Calculated properties

chalcopyrite CuGaTe2 (space group #122) | HSE06 | calculated band gap: 1.4 eV [expt.: band gap 1.24 eV (at about 300 K)]
Sr-Au-Sn compound SrAu3Sn3 (space group #59), (001) slab, thickness t = 9.5 Å | SOGGA | calculated band gap: 0.0 eV
iron aluminum boride (FeAlB4) (space group #191) | r2SCAN | calculated band gap: 0.0 eV
lithium thallium ruthenium chloride (LiTl2RuCl6) (space group #164) | HSE06 | calculated band gap: 1.9 eV
(110) PbSn2SSe2 surface (space group #139), thickness t = 8.9 Å | PBEsol | calculated band gap: 0.3 eV
gold indium gallium antimonide (Au3InGaSb) (space group #11) | HSE06 | calculated band gap: 0.0 eV
gadolinium niobium oxide (Gd3NbO7) (space group #20), at 5 GPa | HSE06 | calculated band gap: 4.1 eV
(11-20) ordered AlAs0.25Sb0.75 surface (space group #156), thickness t = 4.3 Å | HSEsol | calculated band gap: 2.2 eV
potassium mercury plutonium oxide (K4HgPu3O12) (space group #229) | HSE06 | calculated band gap: 1.5 eV
rubidium chromium oxide (Rb2CrO3) (space group #15) | HSE06 | calculated band gap: 3.4 eV
Ba3CS (space group #160) | r2SCAN | calculated band gap: 0.0 eV
C2H10As2N2O4 (space group #15) | HSE06 | calculated band gap: 4.8 eV